First-principles data

HSE06 gives Ag15Hg2Al15O32 [R-3m] a volume of 11 A^3/atom.

r2SCAN gives a randomly substituted solid solution of PtCu0.75Fe2.25 [Pm-3m] a volume of 13 A^3/atom.

PBEsol predicts that Cs2Al2As2S [C2/m] (at 8 GPa) has a volume of 24 A^3/atom.

r2SCAN+rVV10 gives L12 TiPd3 [Pm-3m] (+0.75% biaxial strain in the (111) plane) a volume of 15 A^3/atom. Measurements on unstrained TiPd3 (Pm-3m) find a volume of 13.94 Å³/atom (diffraction).

PBEsol predicts that BaAl2Ge2O8 [P-3] has a volume of 16 A^3/atom. In experiments on BaAl2Ge2O8 (C2/c), the volume is 15.11 Å³/atom (diffraction).

r2SCAN+rVV10 gives PtIrTe3 [R-3m] a volume of 24 A^3/atom.

r2SCAN+U predicts that Tl2PuBr2Cl4 [C2/m] has a volume of 33 A^3/atom.

MACE-MPA-0+D3(BJ) (machine-learned potential) gives RbCaSbI6 [P312] a volume of 46 A^3/atom.

r2SCAN predicts that MgGa2Al3 [C2/m] has a volume of 17 A^3/atom.

r2SCAN+rVV10 predicts that Ba2MnAuTe2F3 [Cm] has a volume of 25 A^3/atom.

r2SCAN+rVV10 gives LiTlTe2 [I-42d] a volume of 34 A^3/atom.

r2SCAN+SOC predicts that HfWN2 [P-6m2] has a volume of 13 A^3/atom.

HSE06 predicts that ZrCrN [P4/nmm] has a volume of 12 A^3/atom.

r2SCAN+D4 predicts that SrGaB2O6 [R-3] (-0.5% biaxial strain parallel to (0001)) has a volume of 11 A^3/atom.

HSE06 gives ZnAlAsSe [R3m] a volume of 23 A^3/atom.

optB88-vdW predicts that CsCl-type LaIn [Pm-3m] has a volume of 31 A^3/atom.

r2SCAN predicts that La2Pd5Ag [I4/mmm] has a volume of 19 A^3/atom.

r2SCAN gives MnPd4 [I4/m] a volume of 15 A^3/atom.

SevenNet-l3i5 (machine-learned potential) predicts that ScGa3O6 [P-6m2] has a volume of 11 A^3/atom.

r2SCAN+rVV10 gives SrPS4 [P-1] a volume of 25 A^3/atom.

r2SCAN gives CoSF [P2/m] a volume of 13 A^3/atom.

PBEsol gives Zr2CoSb [P21/m] a volume of 19 A^3/atom.

r2SCAN+rVV10 gives AlV2Te4 [Fd-3m] a volume of 27 A^3/atom.

PBEsol predicts that NbTaCN [P31m] has a volume of 12 A^3/atom.

MEAM (force field) predicts that D1a WNi4 (-1.2% uniaxial strain parallel to [110]) has a volume of 12 A^3/atom. As measured, unstrained WNi4 (I4/m) has a volume of 11.67 Å³/atom (diffraction).

r2SCAN gives La3Pd2Ga2 [Pbcm] a volume of 24 A^3/atom.

HSE06 predicts that ordered K0.5Na0.5MgP [P4mm] has a volume of 23 A^3/atom.

r2SCAN predicts that ordered In0.4Ga0.6P0.8Sb0.2 [Cm] has a volume of 24 A^3/atom.

PBEsol gives TlFeCl6 [R-3] (parallel magnetic moments) a volume of 23 A^3/atom.

r2SCAN gives Ca2Au4Zn3 [Cmce] a volume of 19 A^3/atom.

EAM (force field) gives W5Au [Cmmm] a volume of 16 A^3/atom.

rVV10 gives C4H4GaI3N2 [P-1] (-1.2% biaxial strain parallel to (010)) a volume of 19 A^3/atom. As measured, unstrained C4H4GaI3N2 (P-1) has a volume of 19.56 Å³/atom (123 K, diffraction).